DFT results

1. B11 AgTi (space group P4/nmm): r2SCAN meta-GGA resistivity rise at 300 K 0.36 % per K, resistivity at 77 K 1.6 μΩ cm, resistivity of 8nm wire along best of three axes at 300 K 18 μΩ cm, current weighted mean free path at 300 K 19 nm, Drude lifetime at 300 K 24 fs, electronic thermal conductivity by Wiedemann Franz at 300 K 71 W/(m K)
2. Al₆Be₅O₁₄ (space group P2₁): r2SCAN meta-GGA density 3.58 g/cm³, energy above competing phases 83 meV/atom, cohesive energy 6.32 eV/atom
3. Y₇La (space group Fm-3m): r2SCAN meta-GGA elastic constant (C11) 51.6 GPa, elastic constant (C12) 27.4 GPa, elastic constant (C44) 32.6 GPa
4. silver titanate (space group C2/c): r2SCAN+rVV10 volume 12.9 Å³/atom; vs lab value: volume = 13.18 Å³/atom (diffraction)